We ran DFT-PBEsol on wurtzite CdTe (space group P63mc) and found that its hole effective mass (harmonic mean over directions) is 0.164 m₀, its polycrystalline shear modulus in the Voigt-Reuss-Hill approximation is 13.81 GPa, its E_VRH is 37.32 GPa, its C11 is 61.05 GPa and its C12 is 35.04 GPa. In the lab, CdTe (F-43m) shows a hole mass of 0.72 m_e and a shear modulus of 14.2 GPa. In the lab, CdTe (zincblende, F-43m) shows a Young's modulus of 37 GPa.

We ran DFT (LDA) on Mg5Ni3Si4 (space group Pm) and found that its V/N is 14.7 Å³/atom.

We ran DFT-PBE on neutral germanium on the tungsten site (GeW) (next to 3 Ge and 7 Si) in orthorhombic W3GeSi5 (space group Fmm2, no. 42) (pure-element reservoirs, 27-atom supercell) and found that its formation enthalpy is 4.45 eV.

When rutile SnO2 (space group P42/mnm) (at 4 GPa) is calculated with PET-MAD-S 1.6 (machine-learned potential), the direction-averaged lattice contribution to the thermal conductivity at 300 K is 44.55 W/m-K, the in-plane (⊥ c) lattice thermal conductivity at 300 K is 37.57 W/m-K, the c-axis κ_lat at 300 K is 58.53 W/m-K and the κl,avg (300 K, no isotope scattering) is 47.29 W/m-K. As measured, SnO2 (P42/mnm) at ambient pressure has a thermal conductivity of 0.295 W/(cm K), or 29.5 W/(m K) (ceramic, 314.6 K, 98 wt% SnO2, bulk density 6.62 g/cm3) and a thermal conductivity of 98 W/(m K) (along c, 300 K). As measured, SnO2 (rutile, P42/mnm) at ambient pressure has a thermal conductivity of 55 W/(m K) (in the basal plane).